First-principles data

hybrid DFT (HSE06) run on orthorhombic Ca₂CuO₃ (dicalcium cuprate) in Immm, uniaxially strained by +0.5% along [001] (remark: without LO-TO splitting) finished: highest-frequency Γ mode without LO–TO splitting = 656 1/cm; vs experiment: unstrained Ca2CuO3 (Immm): highest zone-centre phonon 670 cm⁻¹ (powder, FTIR transmission)